[DFT-r2SCAN] Br₂Eu (Fm3̄m): maximum local magnetic moment = 6.94 Bohr magnetons, μ_0M_s = 0.82 T, min(E_non-FM) − E_FM = 2 meV per magnetic atom
[r²SCAN+rVV10] CuHfO₅Sn (P1): maximum local magnetic moment = 0.61 Bohr magnetons, μ_0M_s = 0.00 T, min(E_non-FM) − E_FM = -68 meV per magnetic atom
[DFT-r2SCAN] CoMnNb (Imma): maximum local magnetic moment = 2.74 Bohr magnetons, μ_0M_s = 0.00 T, magnitude of the spin polarisation P at the Fermi energy = 0.00 %, min(E_non-FM) − E_FM = -4 meV per magnetic atom
[DFT-r2SCAN] Au₄MnPd₁₅ (P4/mmm): maximum local magnetic moment = 4.18 Bohr magnetons, μ_0M_s = 0.29 T, magnitude of the spin polarisation P at the Fermi energy = 28 %, min(E_non-FM) − E_FM = 16 meV per magnetic atom
[r²SCAN+rVV10] AsCoFMn (R3̄m) (remark: the magnetic order is undecided): maximum local magnetic moment = 4.41 Bohr magnetons, μ_0M_s = 0.92 T, magnitude of the spin polarisation P at the Fermi energy = 99 %, min(E_non-FM) − E_FM = 1 meV per magnetic atom
[r²SCAN+rVV10] 2H-Se₂V (P6₃/mmc): maximum local magnetic moment = 1.05 Bohr magnetons, μ_0M_s = 0.00 T, min(E_non-FM) − E_FM = -1.8 meV per magnetic atom
[DFT-r2SCAN] BiSn₂Y₃Zr₂ (Cmcm) (remark: the magnetic order is undecided): maximum local magnetic moment = 0.05 Bohr magnetons, μ_0M_s = 0.01 T, magnitude of the spin polarisation P at the Fermi energy = 5 %, min(E_non-FM) − E_FM = 0.0 meV per magnetic atom
[DFT-r2SCAN] GdV (C2/m) (remark: the magnetic order is undecided): maximum local magnetic moment = 7.65 Bohr magnetons, μ_0M_s = 1.94 T, magnitude of the spin polarisation P at the Fermi energy = 10 %
[DFT-r2SCAN] Si₄Y₅ (P4₁2₁2) (remark: the magnetic order is undecided): maximum local magnetic moment = 0.12 Bohr magnetons, μ_0M_s = 0.06 T, magnitude of the spin polarisation P at the Fermi energy = 1 %, min(E_non-FM) − E_FM = 0.0 meV per magnetic atom
[DFT-r2SCAN] Ti5CrB9 (Cmcm): maximum local magnetic moment = 0.72 Bohr magnetons, μ_0M_s = 0.00 T, magnitude of the spin polarisation P at the Fermi energy = 0.00 %, min(E_non-FM) − E_FM = -8 meV per magnetic atom
[DFT-r2SCAN] AlFe₆Ga₂ (C2/m): maximum local magnetic moment = 2.73 Bohr magnetons, μ_0M_s = 1.58 T, magnitude of the spin polarisation P at the Fermi energy = 10 %, min(E_non-FM) − E_FM = 63 meV per magnetic atom
[DFT-r2SCAN] Au₆Ti (P4/n) (remark: the magnetic order is undecided): maximum local magnetic moment = 0.65 Bohr magnetons, μ_0M_s = 0.01 T, magnitude of the spin polarisation P at the Fermi energy = 16 %, min(E_non-FM) − E_FM = -1 meV per magnetic atom
[DFT-r2SCAN] Hf₃O₄ (P6̄m2) (remark: the magnetic order is undecided): maximum local magnetic moment = 0.21 Bohr magnetons, μ_0M_s = 0.19 T, magnitude of the spin polarisation P at the Fermi energy = 5 %
[DFT-r2SCAN] As₃₂Be₁₆Ge₈RhSn₇ (P4̄) (remark: the magnetic order is undecided): maximum local magnetic moment = 0.33 Bohr magnetons, μ_0M_s = 0.01 T, magnitude of the spin polarisation P at the Fermi energy = 56 %, min(E_non-FM) − E_FM = 1 meV per magnetic atom
[DFT-r2SCAN] C₃CuTi₄ (P6₃/mmc) (remark: the magnetic order is undecided): maximum local magnetic moment = 0.08 Bohr magnetons, μ_0M_s = 0.06 T, magnitude of the spin polarisation P at the Fermi energy = 26 %, min(E_non-FM) − E_FM = 2 meV per magnetic atom
[DFT-r2SCAN] PtV (P4/mmm): maximum local magnetic moment = 1.10 Bohr magnetons, μ_0M_s = 0.00 T, magnitude of the spin polarisation P at the Fermi energy = 0.00 %, min(E_non-FM) − E_FM = -43 meV per magnetic atom
[r²SCAN+U] GeNiO₆W (P3c1) (remark: the magnetic order is undecided): maximum local magnetic moment = 1.71 Bohr magnetons, μ_0M_s = 0.00 T, min(E_non-FM) − E_FM = 0.0 meV per magnetic atom
[DFT-r2SCAN] B₄MgMn (Pbam): maximum local magnetic moment = 1.71 Bohr magnetons, μ_0M_s = 0.00 T, magnitude of the spin polarisation P at the Fermi energy = 0.00 %, min(E_non-FM) − E_FM = -51 meV per magnetic atom
[r²SCAN+U] MnO₅ScTh (P1̄) (remark: the magnetic order is undecided): maximum local magnetic moment = 3.34 Bohr magnetons, μ_0M_s = 0.00 T, min(E_non-FM) − E_FM = -11 meV per magnetic atom
[r²SCAN+U+rVV10] Ni₃O₈V₂ (Cmce) (remark: the magnetic order is undecided): maximum local magnetic moment = 1.68 Bohr magnetons, μ_0M_s = 0.17 T, min(E_non-FM) − E_FM = 0.0 meV per magnetic atom; vs expt.: ordered moment 2.28 μB (single crystal, for Ni, 0.1 K, single-crystal neutron diffraction)
[DFT-r2SCAN] C₄TaUZr₂ (R3m): maximum local magnetic moment = 1.18 Bohr magnetons, μ_0M_s = 0.16 T, magnitude of the spin polarisation P at the Fermi energy = 53 %, min(E_non-FM) − E_FM = 6 meV per magnetic atom
[DFT-r2SCAN] AsCo₇ (Fm3̄m): maximum local magnetic moment = 1.90 Bohr magnetons, μ_0M_s = 1.56 T, magnitude of the spin polarisation P at the Fermi energy = 56 %, min(E_non-FM) − E_FM = 81 meV per magnetic atom
[DFT-r2SCAN] L21 Co₂GeZn: maximum local magnetic moment = 0.76 Bohr magnetons, μ_0M_s = 0.00 T, magnitude of the spin polarisation P at the Fermi energy = 0.00 %, min(E_non-FM) − E_FM = -33 meV per magnetic atom
[DFT-r2SCAN] Ni6AlSn (P4/mmm) (remark: the magnetic order is undecided): maximum local magnetic moment = 0.51 Bohr magnetons, μ_0M_s = 0.00 T, magnitude of the spin polarisation P at the Fermi energy = 0.00 %, min(E_non-FM) − E_FM = -2 meV per magnetic atom
[DFT-r2SCAN] Ti2Ni (Fd-3m) (remark: the magnetic order is undecided): maximum local magnetic moment = 0.10 Bohr magnetons, μ_0M_s = 0.07 T, magnitude of the spin polarisation P at the Fermi energy = 15 %, min(E_non-FM) − E_FM = 1 meV per magnetic atom
[DFT-r2SCAN] CaMnO₅Si (C2/c): maximum local magnetic moment = 2.34 Bohr magnetons, μ_0M_s = 0.00 T, min(E_non-FM) − E_FM = -48 meV per magnetic atom
[DFT-r2SCAN] CoFe2Te3 (Imm2): maximum local magnetic moment = 3.28 Bohr magnetons, μ_0M_s = 0.00 T, min(E_non-FM) − E_FM = -206 meV per magnetic atom
[DFT-r2SCAN] B₆Fe₆HfRu₃Y₂ (R3̄m): maximum local magnetic moment = 1.99 Bohr magnetons, μ_0M_s = 0.64 T, magnitude of the spin polarisation P at the Fermi energy = 53 %, min(E_non-FM) − E_FM = 20.2 meV per magnetic atom
[r²SCAN+U] Fe₄O₉Ra₃ (Im3̄): maximum local magnetic moment = 4.04 Bohr magnetons, μ_0M_s = 0.10 T, min(E_non-FM) − E_FM = -245 meV per magnetic atom
[r²SCAN+U] Fe₂O₅Ti (C2/m): maximum local magnetic moment = 3.92 Bohr magnetons, μ_0M_s = 0.00 T, min(E_non-FM) − E_FM = -218 meV per magnetic atom
[r²SCAN+U] V3O5 (P2/c): maximum local magnetic moment = 1.53 Bohr magnetons, μ_0M_s = 0.71 T, min(E_non-FM) − E_FM = 9 meV per magnetic atom; vs expt.: ordered moment 0.67 μB (for V, 1.5 K, neutron powder diffraction)
[DFT-r2SCAN] CoFeSi₂ (P2₁): maximum local magnetic moment = 0.74 Bohr magnetons, μ_0M_s = 0.28 T, magnitude of the spin polarisation P at the Fermi energy = 43 %, min(E_non-FM) − E_FM = 24 meV per magnetic atom